W<sub>3</sub>TaGeSi<sub>7</sub> in P4mm, No. 99
functional: DFT (r2SCAN)
basal-plane resistivity due to electron-phonon scattering at 300 K: 16.34 uOhm cm
ρ<sub>ph</sub>(300 K) along c: 35.47 uOhm cm
λ<sub>e</sub>-ph: 0.197
electronic MFP λ<sub>e</sub> (T = 300 K): 17.37 nm

SrAl in R-3m, No. 166
functional: DFT (PBEsol)
basal-plane resistivity due to electron-phonon scattering at 300 K: 29.82 uOhm cm
ρ<sub>ph</sub>(300 K) along c: 49.61 uOhm cm
λ<sub>e</sub>-ph: 0.165
electronic MFP λ<sub>e</sub> (T = 300 K): 13.09 nm

MgSn<sub>5</sub> in R32, No. 155
functional: DFT (PBEsol)
basal-plane resistivity due to electron-phonon scattering at 300 K: 25.70 uOhm cm
ρ<sub>ph</sub>(300 K) along c: 31.60 uOhm cm
λ<sub>e</sub>-ph: 1.402
electronic MFP λ<sub>e</sub> (T = 300 K): 3.659 nm

RuNi<sub>3</sub>Si<sub>8</sub> in Pm-3m, No. 221, (001) in-plane biaxial strain of +2.4%
functional: DFT (PBEsol)
basal-plane resistivity due to electron-phonon scattering at 300 K: 13.78 uOhm cm
ρ<sub>ph</sub>(300 K) along c: 14.29 uOhm cm
λ<sub>e</sub>-ph: 0.249
electronic MFP λ<sub>e</sub> (T = 300 K): 15.37 nm

Ba<sub>2</sub>AuCu in P4/mmm, No. 123
functional: DFT (r2SCAN)
basal-plane resistivity due to electron-phonon scattering at 300 K: 28.25 uOhm cm
ρ<sub>ph</sub>(300 K) along c: 30.41 uOhm cm
λ<sub>e</sub>-ph: 0.638
electronic MFP λ<sub>e</sub> (T = 300 K): 4.385 nm

Ti<sub>3</sub>WC<sub>2</sub>As<sub>2</sub> in P3m1, No. 156
functional: DFT (PBEsol)
remark: doubtful
basal-plane resistivity due to electron-phonon scattering at 300 K: 32.14 uOhm cm
ρ<sub>ph</sub>(300 K) along c: 30.02 uOhm cm
λ<sub>e</sub>-ph: 0.140
electronic MFP λ<sub>e</sub> (T = 300 K): 13.77 nm

SrPd<sub>2</sub>P<sub>2</sub> in P4/mmm, No. 123
functional: DFT (r2SCAN)
basal-plane resistivity due to electron-phonon scattering at 300 K: 28.34 uOhm cm
ρ<sub>ph</sub>(300 K) along c: 32.56 uOhm cm
λ<sub>e</sub>-ph: 1.012
electronic MFP λ<sub>e</sub> (T = 300 K): 9.018 nm
measured: SrPd2P2 (I4/mmm): electron–phonon coupling constant 0.42 (single crystal, by McMillan's formula)

SrSnP in P4/nmm
functional: DFT (r2SCAN)
basal-plane resistivity due to electron-phonon scattering at 300 K: 35.00 uOhm cm
ρ<sub>ph</sub>(300 K) along c: 205.5 uOhm cm
λ<sub>e</sub>-ph: 0.625
electronic MFP λ<sub>e</sub> (T = 300 K): 5.615 nm
measured: electron–phonon coupling constant 0.55 (tetragonal CaGaN type, single crystal, by McMillan's formula, heat capacity with inverted McMillan formula)

Hf<sub>3</sub>RuZn<sub>2</sub> in P4/mmm, No. 123
functional: DFT (r2SCAN)
basal-plane resistivity due to electron-phonon scattering at 300 K: 35.22 uOhm cm
ρ<sub>ph</sub>(300 K) along c: 21.91 uOhm cm
λ<sub>e</sub>-ph: 0.114
electronic MFP λ<sub>e</sub> (T = 300 K): 14.89 nm

Pt<sub>2</sub>CuSi in P4/mmm, No. 123
functional: DFT (r2SCAN)
basal-plane resistivity due to electron-phonon scattering at 300 K: 17.48 uOhm cm
ρ<sub>ph</sub>(300 K) along c: 13.52 uOhm cm
λ<sub>e</sub>-ph: 0.562
electronic MFP λ<sub>e</sub> (T = 300 K): 8.496 nm

TaV<sub>3</sub>Ge<sub>2</sub>C<sub>2</sub> in P3m1, No. 156
functional: DFT (r2SCAN)
basal-plane resistivity due to electron-phonon scattering at 300 K: 30.73 uOhm cm
ρ<sub>ph</sub>(300 K) along c: 49.22 uOhm cm
λ<sub>e</sub>-ph: 0.532
electronic MFP λ<sub>e</sub> (T = 300 K): 4.652 nm

BaPt2B2C in I4/mmm
functional: DFT (r2SCAN)
basal-plane resistivity due to electron-phonon scattering at 300 K: 18.51 uOhm cm
ρ<sub>ph</sub>(300 K) along c: 20.08 uOhm cm
λ<sub>e</sub>-ph: 0.234
electronic MFP λ<sub>e</sub> (T = 300 K): 16.43 nm